1. URuIr2 (P4/mmm, no. 123): r2SCAN magnetic moment 0.00 μB per atom
2. CuAgAu2 (Pmm2, no. 25): r2SCAN interband ε2 (3 eV) 6.9, interband ε2 (5 eV) 4.3
3. Sr4CaTe5(110) slab (I4/mmm, no. 139), top layer Sr4CaTe5, then Sr4CaTe5: r²SCAN+rVV10 surface energy 0.42 J/m²
4. 4H-SnS2 (P63mc, no. 186), +5.4% shear strain between [0001] and [1-100]: LDA calculated smallest direct gap 1.452 eV; vs experiment: unstrained SnS2 (P-3m1): smallest direct gap 2.88 eV (optical measurement)
5. marcasite-type FeSe2 (Pnnm): r2SCAN hole mass (along a) 0.58 m_e, hole mass (along c) 0.96 m_e, hole mass (along b) 1.4 m_e
6. Cu2PtS4 (Imma, no. 74): r2SCAN reflectance (450 nm) 45 %, reflectance (550 nm) 41 %, reflectance (633 nm) 43 %, reflectance (650 nm) 43 %
7. CoAg2AuIn2 (P3m1, no. 156): LDA magnetic moment 0.19 μB per atom
8. Ta3Cr2Be12C10 (P4/mmm, no. 123): r2SCAN largest atomic moment 2.27 μB, magnetisation 0.00 T, size of the spin polarisation at Fermi level 0.00 %, lead of parallel spins over the best other order -76.6 meV per magnetic atom
9. α-Si3N4 (P31c, no. 159), Ge_Si, site 6c at 0.08 0.51 0, in the growth that favours it most: r²SCAN with HSE06 band edges formation energy with Fermi level at valence band top (charge 0) 1.16 eV, formation energy with Fermi level at valence band top (charge -1) 6.88 eV, formation energy with Fermi level at valence band top (charge -2) 11.05 eV
10. UVI6 (C2/m, no. 12): HSE06 sizes of the largest moments within atomic spheres (V) 2.63 μB, sizes of the largest moments within atomic spheres (U) 2.09 μB
11. PrMg5 (P6/mmm, no. 191): revTPSS (remark: 4f moments left out) magnetic moment 0.00 μB per atom
12. Cd7ZnTe8 (P3m1, no. 156): PET-MAD-S 1.6 (machine-learned potential) elastic constant C44 10.22 GPa, Poisson's ratio (Hill average) 0.355, longitudinal speed of sound in a polycrystal 3.118 km/s, transverse speed of sound in a polycrystal 1.479 km/s, elastic Debye temperature 152.4 K
13. GeSiO4 (I-4, no. 82): r2SCAN mean Bader basin volume (Ge) 7.7 Å³, mean Bader basin volume (Si) 2.8 Å³, mean Bader basin volume (O) 18.9 Å³
14. Ga2Al3P5 (R3m, no. 160), +2.4% uniaxial strain along [11-20]: r2SCAN calculated smallest direct gap 2.175 eV
15. stannite Cu2CdSnS4: r2SCAN density 4.764 g/cm³, mean distance to the nearest neighbour 2.356 Å, lattice constant a 5.582 Å, lattice constant c 10.88 Å, mean distance from S to its 4 nearest neighbours 2.401 Å; vs experiment: density 4.75 g/cm³ (tetragonal, experimental), a = 5.59 Å
16. WCl4 (C2/m, no. 12), V_Cl^{×} (site 2 of 3), 40-atom cell: r²SCAN+rVV10 net spin moment of the cell 1 μB, largest spin moment on one atom 0.495 μB
17. Nb6IrPt (Pm-3): r2SCAN elastic constant (C11) 410 GPa, elastic constant (C12) 133 GPa, elastic constant (C44) 76.5 GPa
18. ScB12 (Fm-3m, no. 225): r2SCAN bulk modulus 224 GPa
19. Pd8Au2As (P4/mmm, no. 123): r2SCAN permittivity at 633 nm (ε1) -6.4, permittivity at 633 nm (ε2) 19
20. Ag2ZnI4 (Pmn21, no. 31): r²SCAN+rVV10 energy above hull 7 meV/atom, cohesive energy 2.41 eV/atom, density 5.38 g/cm³, formation energy with spin-orbit coupling -0.419 eV/atom
21. Ba2Au3Zn6 (P-62m, no. 189): r2SCAN resistivity times mean free path along worst axis 22.7 ×10⁻¹⁶ Ω m²
22. C7H12N4O5 (P21, no. 4): r²SCAN+rVV10 volume 8.3 Å³ per atom
23. Ti6ZnSb2 (P-62m, no. 189): r2SCAN plasma frequency 2.29 eV, rms Fermi velocity 2.37 ×10⁵ m/s, resistivity times mean free path 23.0 ×10⁻¹⁶ Ω m², lowest plasma frequency 1.34 eV, highest plasma frequency 3.49 eV, resistivity times mean free path along best axis 9.92 ×10⁻¹⁶ Ω m²
24. SrNiO3 (P63mc, no. 186): HSE06 calculated least direct gap 3.24 eV, calculated band gap with spin-orbit coupling 3.06 eV
25. Cs2LaGdS4 (P-3m1): r²SCAN+rVV10 electron mass (in the ab plane) 0.60 m_e, electron mass (along c) 0.76 m_e
26. CaPdPt3B (P6/mmm, no. 191): r2SCAN electrons per atom (filled shells, Pd 4d) 9.5, band centre from the Fermi level (filled shells, Pd 4d) -2.26 eV, electrons per atom (filled shells, Pt 5d) 9.0, band centre from the Fermi level (filled shells, Pt 5d) -3.60 eV, electrons per atom (filled shells, B 2p) 2.5, band centre from the Fermi level (filled shells, B 2p) -5.40 eV
27. Ti3Mn2Au (P4/mmm): r2SCAN width of hyperbolic range 0.00 eV, mean interband ε2 from 800 to 2500 nm 42
28. Li2GdYF8 (I-4, no. 82): r2SCAN hole mass (in the ab plane) 24 m_e, hole mass (along c) 21 m_e
29. defect chalcopyrite HgIn2Se4: r²SCAN+rVV10 and r²SCAN largest longitudinal e 0.37 C/m², largest longitudinal d 8.0 pC/N, largest shear d 14.8 pC/N, size of hydrostatic d 0.0 pC/N, largest longitudinal g 68.9 mV m/N, largest thickness coupling k2 1.9 %
30. tarbuttite (Zn2(PO4)(OH)), (001) surface plane: r2SCAN surface ionization energy 7.43 eV
31. MgZnO2 (P-6m2, no. 187): PBEsol lowest optical phonon at the zone centre (negative if imaginary) 197.2 cm⁻¹, mean lattice thermal conductivity at 300 K 27.78 W/(m K), lattice thermal conductivity across the c axis at 300 K 22.47 W/(m K), lattice thermal conductivity along the c axis at 300 K 38.40 W/(m K), mean lattice thermal conductivity at 300 K with a single isotope of each element 28.82 W/(m K)
32. SrLaAuTe2Se (Cmcm, no. 63), holes: HSE06 + SOC highest power factor over relaxation time (with a coefficient of at least 100 microvolt per K, 300 K) 4.7 ×10¹⁰ W/(m K² s)